monoclinic KCdGeF7 in #5 by HSE06 => theoretical band gap 6.39 eV
orthorhombic NaFeS2 in #23 by r2SCAN => formation energy -0.88 eV/atom
trigonal magnesium arsenide by diffusion Monte Carlo on cohesion (with LDA's fixed nodes) => cohesive energy by diffusion Monte Carlo 2.81 eV per atom
cubic TiPtIn in #216 by r2SCAN+rVV10 => volume 19.9 Å³/atom
monoclinic HfPtSe4 in #12, under biaxial strain of -1% in the (100) plane by r2SCAN+rVV10 => energy relative to the unstrained cell 2.005 meV/atom, mean in-plane stress, positive in tension -1.315 GPa
rhombohedral SrScN2 in #166 by r2SCAN => largest atomic moment 0.44 μB, magnetisation 0.19 T, size of the spin polarisation at Fermi level 76 %, lead of parallel spins over the best other order 6 meV per magnetic atom
cubic Sr3MgO4 in #221 by rigid-ion Morse (force field) => volume 15.6 Å³/atom
trigonal Sc4SnN3 in #156 by r2SCAN => magnetic moment 0.00 μB/atom
Al/Ge co-doped 4H-SiC (N_Al = 10^20.7 cm⁻³, N_Ge = 10^19.8 cm⁻³, T_growth = 2075 °C, anion share = 0.9) by VASP (PBEsol with hybrid band edges) => log10 of the holes per cm³ 18.30, log10 of the solubility per cm³ 20.19, supersaturation 0.383 eV
hexagonal Be (beryllium) in #194, under biaxial strain of -1.5% in the (10-10) plane by PBEsol => lattice constant c 3.511 Å, density 1.963 g/cm³, mean distance to the nearest neighbour 2.180 Å, shortest distance from Be to its first shell of neighbours 2.180 Å, longest distance from Be to its first shell of neighbours 2.250 Å, strain normal to the (10-10) plane 0.332 % [observed: unstrained Be (P63/mmc): density = 1848 kg/m³ (standard conditions); unstrained Be (hcp, P63/mmc): a = 2.286, c = 3.583 Å (291 K)]
chalcopyrite BeSnAs2 in #122 by HSE06 => theoretical least direct gap 1.53 eV, density 5.21 g/cm³
rhombohedral PbGeO3 (lead metagermanate) in #148 by r2SCAN+rVV10 => volume 15.0 Å³/atom [observed: PbGeO3 (P2/c): volume = 15.95 Å³/atom (diffraction)]